Task: estimate the r2SCAN result for a (110) slab of orthorhombic CuSi₂N₃ [Cmc2₁] (4.7 Å thick film).
Answer: theoretical Eg 3.04 eV

Task: estimate the r2SCAN result for orthorhombic SrScO₄B [Pnma].
Answer: theoretical Eg 4.61 eV

Task: estimate the r2SCAN+rVV10 result for UO3 [P212121].
Answer: theoretical Eg 2.27 eV
In the lab, UO3 (phase not stated) shows a band gap of 2.3 eV.

Task: estimate the r2SCAN result for hexagonal In₁₅Nb₂S₃ [P6̄m2].
Answer: theoretical Eg 0.00 eV

Q: What does PBEsol give for monoclinic TiO₂ [P2₁/c] (with the lattice vectors of ZrO₂) (remark: doubtful: a control may not isolate what it is meant to, or may not be quite as described)?
A: The theoretical Eg is 2.56 eV.
As measured, unstrained TiO2 (phase not stated) has a band gap of 3.0 eV (298 K).

Task: estimate the HSE06@PBE result for trigonal WSeS [P3m1] (3/3 superlattice).
Answer: theoretical Eg 1.26 eV
In the lab, WSeS (R3m) shows an optical gap of 1.84 eV (film, 1 layer, photoluminescence band centre).

Q: What does LDA give for tetragonal VZrGe₂ [P4/mmm]?
A: The theoretical Eg is 0.00 eV.

Q: What does HSE06 give for monoclinic LiAlC₂N₄ [C2/m]?
A: The theoretical Eg is 4.57 eV.

Task: estimate the r2SCAN result for KOCN [Amm2].
Answer: theoretical Eg 4.70 eV

Task: estimate the PBEsol result for TaMoN2 [P-6m2].
Answer: theoretical Eg 0.00 eV

Task: estimate the HSE06 result for InP ([001] axis strained by +1.5%, remaining dimensions unchanged).
Answer: theoretical Eg 1.16 eV
As measured, unstrained InP (cubic (-43m), F-43m) has a band gap of 1.35 eV.

Q: What does HSE06@PBE give for tetragonal Na₂IF [P4/mmm]?
A: The theoretical Eg is 5.06 eV.

Q: What does PBE0 give for cubic SrCsCl₃?
A: The theoretical Eg is 7.04 eV.

Q: What does r2SCAN give for tetragonal CrWO₆ [I4/mmm] (at p = 7.5 GPa) (remark: doubtful)?
A: The theoretical Eg is 0.00 eV.

Q: What does PBEsol give for rhombohedral ZnMg₄O₅ [R3̄m]?
A: The theoretical Eg is 3.22 eV.

Task: estimate the AM05 result for tetragonal IrScSi₃ [I4mm].
Answer: theoretical Eg 0.00 eV